According to r²SCAN, orthorhombic Ta6Rh5Pd [#71] has a 5d-projected local density of states at the Fermi level per eV per tantalum atom of 0.87, a 4d-projected local density of states at the Fermi level per eV per rhodium atom of 0.35 and a 4d-projected local density of states at the Fermi level per eV per palladium atom of 0.17.
At the r2SCAN with HSE06 band edges level, Vac_C in 21R-silicon carbide [#160] (at (0, 0, 0.13), Wyckoff 3a) shows a number of unpaired electrons (q = +2) of 0.00, a number of unpaired electrons (q = +1) of 1 and a number of unpaired electrons (q = 0) of 0.00.
According to r2SCAN+rVV10 with HSE06 band edges, As_Ga in chalcopyrite-ordered Ga2SbAs has a number of unpaired electrons (q = +2) of 0.00, a number of unpaired electrons (q = +1) of 1 and a number of unpaired electrons (q = 0) of 0.00.
At the r²SCAN level, rhombohedral Ga3N2As [#146] shows a lattice parameter along the a axis of 6.000 Å, a cell length c of 17.03 Å, a density ρ of 5.856 g/cm^3, an avg. NN distance r_NN of 2.049 Å, a shortest Ga–X distance (X in the first shell) of 1.937 Å and a longest Ga bond length in the first coordination shell of 2.364 Å.
At the r2SCAN+rVV10 level, tetragonal ZnGaAlTe4 [#82] shows a second-order elastic constant C11 of 56.9 GPa, a second-order elastic constant C12 of 26.7 GPa, a second-order elastic constant C13 of 28.3 GPa, a second-order elastic constant C33 of 56.7 GPa, a second-order elastic constant C44 of 31.4 GPa and a second-order elastic constant C66 of 31.1 GPa.
At the r2SCAN+rVV10 level, a-Al2O3-P2O5-B2O3 (25 mol% P2O5 and 11 mol% B2O3, balance Al2O3) (remark: a learned potential made the glass) shows a density ρ of 2.80 g/cm^3.
At the r2SCAN with HSE06 band edges level, V3Tc on amorphous ZrO2 (remark: a learned potential made the glass; doubtful) shows a Φ_Bp of 3.89 eV.
At the DD-RSH-CAM level, Al on Mg's site in MgZnSn2As4 [I-4] shows a donor level (+1/0) above E_v of 1.11 eV and a donor level (+1/0) below E_c of 0.00 eV.
At the r²SCAN level, tetragonal WNi2Cu [#123] shows a volume of 12.0 A^3/atom.
At the HSE level, orthorhombic hafnium(IV) nitride (Hf3N4) [#62] shows a calculated E_g (direct) of 1.93 eV, a calculated electronic band gap E_g with SOC included of 1.92 eV and a calculated minimum direct band gap with spin-orbit coupling of 1.92 eV. Experiment gives Hf3N4 (I-43d) a band gap of 1.8 eV (at an unstated temperature, by x-ray absorption and emission). Experiment gives Hf3N4 (cubic (c-Hf3N4), I-43d) a band gap of 1.8 eV.
At the r2SCAN+rVV10 level, rhombohedral AgSn2TeS3 [#166] shows a magnitude of the S quadrupole coupling constant of 10.4 MHz and a frequency of the uppermost S NQR line of 5.69 MHz.
According to r²SCAN, Ti3NbSb [P-1] has a 3d-projected local density of states at the Fermi level per eV per titanium atom of 0.84, a 4d-projected local density of states at the Fermi level per eV per niobium atom of 0.56, a 5s-projected local density of states at the Fermi level per eV per antimony atom of 0.011 and a 5p-projected local density of states at the Fermi level per eV per antimony atom of 0.077.
According to r²SCAN, the (001) surface of TiNb3Re2B4 [Amm2] has a surface energy of 3.55 J m⁻².
At the r²SCAN level, orthorhombic InNbB2O6 [#31] (remark: has imaginary modes; without LO-TO splitting) shows a highest phonon wavenumber at q = 0 (without LO–TO splitting) of 1509 cm⁻¹.
According to r²SCAN, monoclinic Pa2W3Si4 [#14] has a volume of 16.9 A^3/atom.
According to r²SCAN, post-perovskite CaRhO3 has a magnetic ordering (Curie) temperature of 166 K, a magnetic transition temperature (MFA) of 322 K, a θ_CW of 322 K and a total magnon bandwidth W_mag of 328 meV.